{"formula": "CaMgSi (calcium magnesium silicide)", "sg": "P4/nmm, #129", "xc": "rev-vdW-DF2", "cell volume per atom [Å^3/atom]": 23.0, "measured": "CaMgSi (Pnma): volume = 22.93 Å³/atom (296 K, diffraction)"}
{"formula": "ZnB2Se4", "sg": "I-4", "xc": "r2SCAN+rVV10", "lightest principal electron mass [m_e]": 0.27, "electron effective mass in the heaviest direction [m_e]": 0.39, "electron density-of-states effective mass [m_e]": 0.46, "CB to CB+1 separation ΔE at the CBM k-point [eV]": 0.48, "minimum energy separation to the next conduction band for states near the CBM [eV]": 0.10, "lowest hole effective mass in any crystal direction [m_e]": 0.80}
{"formula": "magnesium aluminum telluride MgAl₂Te₄", "sg": "R3̄m, #166", "xc": "optB86b-vdW", "cell volume per atom [Å^3/atom]": 31.0}
{"formula": "Na-Pt-In-Pb compound NaPtInPb", "sg": "F4̄3m, #216", "xc": "PBE", "remark": "doubtful: it includes the strain energy of another functional's geometry", "E_f [eV atom⁻¹]": -0.16}
{"formula": "BaMnF₄ (barium manganese fluoride)", "sg": "Cmc2₁, #36", "xc": "r2SCAN", "mass density [g/cm3]": 4.68, "formation energy ΔEcp relative to the most competing phases [meV/atom]": -8, "cohesive energy Ec [eV atom⁻¹]": 5.01, "measured": "density = 4.634 g/cm³ (orthorhombic, single crystal, 298 K, X-ray lattice constants)"}
{"formula": "Na4MgMoN4", "sg": "I222", "xc": "a learned potential, on a structure that the potential relaxed and DFT didn't", "equilibrium volume V0 from ML force field relaxation only (no DFT relaxation) [Å^3/atom]": 14.78, "E_f (MLIP energy and geometry, not DFT-relaxed) [eV atom⁻¹]": -0.389, "MLP-predicted formation energy with respect to competing phases for a structure relaxed by the MLP only, without DFT [meV/atom]": 49}
{"formula": "NbOs2B6", "sg": "Cmcm", "xc": "r2SCAN", "modulus of rigidity (G) [GPa]": 244.7, "Young modulus [GPa]": 583}
{"formula": "OsSe₂ (osmium diselenide)", "sg": "Pnnm, #58", "xc": "HSE06+D3", "magnetic moment [μB per atom]": 0.00}